DFT results

Within r2SCAN+rVV10, IrCd7Hg8Te8Se8 in P1 is found to have a volume of 31.1 Å³ per atom.
GaAgTeS in I212121 was studied in r2SCAN+rVV10 shifted to the HSE06 gap, where its calculated onset above band gap equals 0.16 eV, its onset of direct absorption at 10 per μm equals 2.79 eV, its direct absorption at 589 nm equals 3.3 per μm and its efficiency of an ideal solar cell 0.5 μm thick by direct absorption equals 25.1 %.
Ba2Cu2FeF12 in P-1 was studied in PBEsol+U, where its highest polar longitudinal frequency equals 682 cm-1.
Within r2SCAN, AlCu2SeS2 in Cc is found to have a field gradient Vzz (Al) of -1.19 ×10²¹ V/m², a field gradient's asymmetry (Al) of 0.82, a quadrupole coupling size (Al) of 4.21 MHz, a highest NQR line (Al) of 1.15 MHz, a field gradient Vzz (Se) of -7.38 ×10²¹ V/m² and a field gradient's asymmetry (Se) of 0.69.
Within SevenNet-0 (machine-learned potential), Pb2O3 in P21/c (at p = 12 GPa) is found to have a volume of 14.2 Å³ per atom. When Pb2O3 (P21/c) at ambient pressure is measured, the volume is 15.28 Å³/atom (diffraction).
AlFe2B2 MAB phase was studied in r2SCAN, where its lattice constant a equals 2.892 Å, its lattice constant b equals 10.94 Å, its lattice constant c equals 2.865 Å, its density equals 5.875 g/cm³, its mean distance to the nearest neighbour equals 2.000 Å and its shortest distance from B to its first shell of neighbours equals 1.740 Å. Experiment gives it a = 2.924, b = 11.033, c = 2.87 Å (polycrystal, on the paper's own axes).
MgBa3Ge2 in Ibam was studied in r2SCAN, where its rms displacement along one axis at 0 K (Ba) equals 0.045 Å, its rms displacement along one axis at 0 K (Mg) equals 0.064 Å and its rms displacement along one axis at 0 K (Ge) equals 0.049 Å.
PbNiLu in P-62m was studied in r2SCAN, where its percent change of axes for 1 percent of volume (a) equals 0.28 and its percent change of axes for 1 percent of volume (c) equals 0.44.